Crystal  Symmetry  Case  Method  Remark  Result  experimental value
Pb(111) in contact with Si2N2O(110)  -  -  r2SCAN+rVV10 with HSE06 band edges  -  n-type Schottky barrier 4.16 eV  -
barium hexafluorotitanate (BaTiF6)  R-3m  Y incorporated on the Ba sublattice (Y(Ba)), at the defect's most favorable μ limit  r2SCAN with HSE06 band edges  further charges may be stable  E_f(q = +1, EF = E_VBM) -3.93 eV  -
magnesium telluride (MgTe)  Fm-3m  -  hybrid DFT (HSE06)  -  computed Eg (direct) 3.10 eV; computed SOC-corrected band gap 0.78 eV; computed direct band gap with SOC 2.84 eV  MgTe (F-43m): band gap = 3.6 eV
PtNi5  P-6m2  ε_biax = +1.5% in the (0001) plane, all other strains zero  PBEsol+DMFT  -  largest long-lived d-shell local moment in the paramagnetic state 0.451 Bohr magnetons; largest unscreened (instantaneous) d-shell local moment 1.053 Bohr magnetons; effective mass enhancement 2.549  -
LaPd4P2  P42/mnm  -  DFT (r2SCAN)  -  La 5d partial density of states at the Fermi level per eV per La atom 0.74; La 4f partial density of states at the Fermi level per eV per La atom 0.13; Pd 4d partial density of states at the Fermi level per eV per Pd atom 0.66; P 3p partial density of states at the Fermi level per eV per P atom 0.84  -
Ti4GeC2  Cmcm  -  DFT (r2SCAN)  -  average QTAIM atomic volume of Ti 10.0 Å³; average QTAIM atomic volume of Ge 22.9 Å³; average QTAIM atomic volume of C 13.8 Å³  -
TaW3S2Se6  P3m1  neutral Ta on the W site (Ta(W)) (site 2 of 3), supercell of 36 atoms  OFR2  -  density of states N(E) averaged over approximately EF ± 0.4 eV 0.297 states/eV per atom  -
Mg2Rh4In2B  I4/mmm  -  DFT (r2SCAN)  -  Rh 4d partial density of states at the Fermi level per eV per Rh atom 0.30; In 5s partial density of states at the Fermi level per eV per In atom 0.068; In 5p partial density of states at the Fermi level per eV per In atom 0.19; B 2p partial density of states at the Fermi level per eV per B atom 0.19  -
TaNb2Ge6  C222  -  DFT (r2SCAN)  -  C44 112 GPa; C55 113 GPa; C66 111 GPa  -
In2BP3O12  P63/m  structure relaxed at the r²SCAN level  G0W0 from HSE06  -  computed Eg (direct) 7.99 eV  -
Al0.8125Ga0.1875As0.625P0.375/Ge heterojunction (substrate: Ge(110))  -  -  HSE06 + spin-orbit coupling  this method failed a lab check: barrier for electrons  conduction band offset Ec(Ge) − Ec(Al0.8125Ga0.1875As0.625P0.375) -0.017 eV  -
Cs4SrHg3F12  Im-3m  -  r2SCAN shifted to the HSE06 gap  -  refractive index extrapolated to infinite wavelength 1.61; high-frequency dielectric constant 2.60; n(589 nm) 1.63; Abbe number (νd) 40; absorption threshold for vertical transitions at α = 1 μm⁻¹ 4.84 eV; computed energy difference ΔE (absorption onset minus band gap) 1.43 eV  -